First-principles data

## falottaite (MnC2O4·3H2O)
r²SCAN+U+rVV10 results
Neel temperature: 3.5 K
mean field temperature: 20 K
Curie Weiss temperature: -19 K

## Sr$_{2}$NiHfS$_{5}$ (space group #36)
r2SCAN results
Neel temperature: 66 K
mean field temperature: 221 K
Curie Weiss temperature: -173 K
magnon bandwidth: 69 meV
fastest magnon speed: 38 km/s
slowest magnon speed: 2.2 km/s

## Ba$_{3}$Fe$_{2}$WO$_{9}$ (space group #164)
r2SCAN results
Neel temperature: 458 K
mean field temperature: 930 K
Curie Weiss temperature: -939 K
magnon bandwidth: 102 meV
fastest magnon speed: 37 km/s
slowest magnon speed: 15 km/s

## ScFe$_{2}$Ge$_{2}$ (space group #57)
r2SCAN results
Neel temperature: 852 K
mean field temperature: 1560 K
magnon bandwidth: 666 meV
fastest magnon speed: 95 km/s
slowest magnon speed: 76 km/s

## Ba4ZrV3O12 (space group C2)
r²SCAN+U results
Neel temperature: 44 K
mean field temperature: 83 K
Curie Weiss temperature: -48 K
magnon bandwidth: 60 meV
fastest magnon speed: 17 km/s
slowest magnon speed: 8.6 km/s

## Li$_{2}$FeCl$_{4}$ (space group #74)
r²SCAN+U results
Neel temperature: 8.8 K
mean field temperature: 15 K
Curie Weiss temperature: 5.7 K
magnon bandwidth: 3.7 meV
fastest magnon speed: 0.57 km/s
slowest magnon speed: 0.27 km/s

## cubic Sr$_{2}$NiMoO$_{6}$
r²SCAN+U results
Neel temperature: 49 K
mean field temperature: 67 K
Curie Weiss temperature: -83 K
magnon bandwidth: 19 meV
fastest magnon speed: 13 km/s
measured: Sr2NiMoO6 (I4/m): Néel temperature 81.2 K (for Ni, of the Ni moments, by neutron diffraction, on a powder)

## AgIrF$_{6}$ (space group #119)
r2SCAN results
Neel temperature: 19 K
mean field temperature: 25 K
Curie Weiss temperature: -28 K
magnon bandwidth: 6.8 meV
fastest magnon speed: 3.2 km/s

## LaCoZn (space group C2/m)
r2SCAN results
Neel temperature: 392 K
mean field temperature: 881 K
Curie Weiss temperature: 748 K
magnon bandwidth: 922 meV
fastest magnon speed: 56 km/s

## K2Na4Co2O5 (space group P42/mnm)
r2SCAN results
Neel temperature: 23 K
mean field temperature: 372 K
Curie Weiss temperature: -377 K
magnon bandwidth: 34 meV

## Y$_{2}$Cr$_{2}$O$_{7}$ (space group #12)
r2SCAN results
Neel temperature: 16 K
mean field temperature: 235 K
Curie Weiss temperature: -192 K

## VCoIr2 (space group P4/mmm)
r2SCAN results
Neel temperature: 332 K
mean field temperature: 439 K
fastest magnon speed: 99 km/s

## K$_{2}$WOCl$_{5}$ (space group #107)
r²SCAN+U+rVV10 results
Neel temperature: 7.2 K
mean field temperature: 18 K
Curie Weiss temperature: -18 K
magnon bandwidth: 9.2 meV
fastest magnon speed: 6.8 km/s

## VNiGe (space group P63/mmc)
r2SCAN results
Neel temperature: 335 K
mean field temperature: 877 K
magnon bandwidth: 285 meV
fastest magnon speed: 100 km/s

## C$_{9}$H$_{8}$MnO$_{8}$ (space group #2)
r²SCAN+rVV10 results
Neel temperature: 2.9 K
mean field temperature: 14 K
Curie Weiss temperature: -14 K
magnon bandwidth: 1.3 meV
fastest magnon speed: 0.57 km/s

## La4FeSb2S10 (space group Pbcm)
r2SCAN results
Neel temperature: 23 K
mean field temperature: 57 K
Curie Weiss temperature: -8.6 K
magnon bandwidth: 10 meV
fastest magnon speed: 3.5 km/s

## Y$_{2}$MgCo$_{2}$ (space group #15)
r2SCAN results
Neel temperature: 379 K
mean field temperature: 868 K
Curie Weiss temperature: 369 K

## Zr$_{3}$Mn$_{2}$Ni (space group #123)
r2SCAN results
remark: With all its spins parallel, the crystal lies 1.7 meV per spin above this order in r2SCAN, which is far less than in the model. So its spins don't follow the model, and none of these values can be relied on
Neel temperature: 935 K
mean field temperature: 1100 K
Curie Weiss temperature: 887 K
magnon bandwidth: 290 meV
fastest magnon speed: 36 km/s

## MgMnB$_{14}$ (space group #74)
r2SCAN results
Neel temperature: 190 K
mean field temperature: 713 K
Curie Weiss temperature: -1120 K
magnon bandwidth: 81 meV
fastest magnon speed: 39 km/s
slowest magnon speed: 9.0 km/s

## (NH$_{4}$)$_{2}$Fe$_{3}$(P$_{2}$O$_{7}$)$_{2}$·2H$_{2}$O (space group #14)
r²SCAN+U+rVV10 results
Neel temperature: 9.6 K
mean field temperature: 23 K
Curie Weiss temperature: 11 K
magnon bandwidth: 5.4 meV
fastest magnon speed: 0.54 km/s
slowest magnon speed: 0.10 km/s

## RbOsH$_{2}$Cl$_{8}$ (space group #2)
r²SCAN+rVV10 results
Neel temperature: 38 K
mean field temperature: 68 K
Curie Weiss temperature: -72 K
magnon bandwidth: 12 meV
fastest magnon speed: 8.6 km/s
slowest magnon speed: 2.1 km/s

## VCuSb (space group #129)
r2SCAN results
remark: The state that began with all its spins parallel has lost its moments, and lies 77 meV per spin above this order in r2SCAN, which is far less than parallel spins do in the model. So its spins don't follow the model, and none of these values can be relied on
Neel temperature: 538 K
mean field temperature: 978 K
Curie Weiss temperature: -1070 K
magnon bandwidth: 458 meV
fastest magnon speed: 120 km/s